First-principles data

D022 Al₃Nb
functional: PBEsol
minimum optical phonon frequency ω_min at the Γ point (imaginary modes negative): 174.4 cm^-1
orientation-averaged linear thermal expansion coefficient αL(300 K): 8.724 ppm/°C
CTE perpendicular to c at 300 K: 8.167 ppm/°C
linear expansion coefficient α∥c at 300 K: 9.837 ppm/°C
heat-capacity-weighted average of the mode Grüneisen parameters at 300 K: 1.509
constant-pressure heat capacity at 300 K: 88.48 J/(mol K)

hexagonal Y₂O₂S
functional: PBEsol
minimum optical phonon frequency ω_min at the Γ point (imaginary modes negative): 140.7 cm^-1
orientation-averaged linear thermal expansion coefficient αL(300 K): 8.391 ppm/°C
CTE perpendicular to c at 300 K: 7.772 ppm/°C
linear expansion coefficient α∥c at 300 K: 9.628 ppm/°C
heat-capacity-weighted average of the mode Grüneisen parameters at 300 K: 1.476
constant-pressure heat capacity at 300 K: 105.90 J/(mol K)

tetragonal Cu₂TlSe₂ in I4/mmm
functional: PBEsol
minimum optical phonon frequency ω_min at the Γ point (imaginary modes negative): 40.25 cm^-1
orientation-averaged linear thermal expansion coefficient αL(300 K): 27.11 ppm/°C
heat-capacity-weighted average of the mode Grüneisen parameters at 300 K: 1.857
constant-pressure heat capacity at 300 K: 128.10 J/(mol K)
entropy (298.15 K): 227.50 J/(mol K)
experiment: standard entropy = 216.2 J/(mol K) (298 K, EMF of cells with a Cu+ solid electrolyte)

B32 ZnLi
functional: PBEsol
minimum optical phonon frequency ω_min at the Γ point (imaginary modes negative): 149.8 cm^-1
orientation-averaged linear thermal expansion coefficient αL(300 K): 27.09 ppm/°C
heat-capacity-weighted average of the mode Grüneisen parameters at 300 K: 1.479
constant-pressure heat capacity at 300 K: 46.38 J/(mol K)
entropy (298.15 K): 57.82 J/(mol K)